Computed values

Calculations on monoclinic Na₂CrO₄·4H₂O(010) surface (P2₁/c, monoclinic) (OH termination above H) with DFT (r2SCAN) yield a shift of the outer O atoms toward the vacuum, relative to the slab midplane of -0.06 angstrom and a shift of the outer H atoms toward the vacuum, relative to the slab midplane of -0.67 angstrom.
With r2SCAN+SOC, we obtain for orthorhombic Ag₅PTe₂S₄ (Amm2, orthorhombic) (remark: The undoped crystal's own electrons and holes change the coefficient by 10 μV/K or more up to 10²⁰ per cm³ at 300 K, up to 10²¹ at 600 K and up to 10²¹ at 900 K, and the second set's often at heavier doping and lower temperature too. Those values, of which some even have their sign reversed, hang on the overlap, and on giving electrons and holes the same relaxation time. r2SCAN can close a real gap. HSE06 gives these bands a gap of 0.16 eV) a Seebeck coefficient α at 300 K without doping of -133 μV/K, a Seebeck coefficient α at 600 K without doping of -92 μV/K and a Seebeck coefficient α at 900 K without doping of -60 μV/K.
Calculations on orthorhombic Sr₂(VO)₃(SeO₃)₅ (Pnma, orthorhombic) with HSE06+D3 yield a cell length a of 16.540 angstrom, a b lattice parameter of 10.564 angstrom and a lattice constant c of 8.972 angstrom. In experiments on it, a = 16.921, b = 10.644, c = 9.059 Å (293 K, diffraction, on the paper's own axes).
Calculations on triclinic C₁₉H₁₂BrN₃O₂ (P-1, triclinic) with r2SCAN+rVV10 yield a calculated minimum direct energy gap of 1.51 eV.
With DFT-PBEsol, we obtain for rhombohedral ordered Ba₀.₅Sr₀.₅Cl₂ (R-3m, rhombohedral) an orientationally averaged effective hole mass (harmonic average) of 1.165 m0, a Hill-averaged shear modulus GH of 13.54 GPa, a VRH Young's modulus of 36.05 GPa, an elastic stiffness c11 of 52.03 GPa, an elastic stiffness c12 of 26.07 GPa and an elastic stiffness c13 of 28.58 GPa.
With DFT (LDA), we obtain for rhombohedral LaNiCu₂ (R-3m, rhombohedral) a density of states within about 0.2 eV of the Fermi energy of 0.868 states/eV per atom and a Fermi velocity averaged over the Fermi surface of 2.862 10⁵ m/s.
With DFT (r2SCAN), we obtain for Sr2Ag7In (P-4m2) a shear modulus G of 11.6 GPa, an elastic modulus (E) of 32.5 GPa, a Poisson ratio (ν) of 0.40, a theoretical density of 7.33 g/cm³, a bulk modulus −V(∂P/∂V) of 53.8 GPa and a universal elastic anisotropy (AU) of 1.2.
Calculations on monoclinic Ag₂CdGeTe₂Se₂(20-1) surface (C2, monoclinic) (Ag termination above Se and, on the other side, Te termination above Ge) with r2SCAN+rVV10 yield a surface energy averaged over both terminations of 0.45 J m-2 and a directionally averaged mean tensile surface stress f of 0.4 N/m.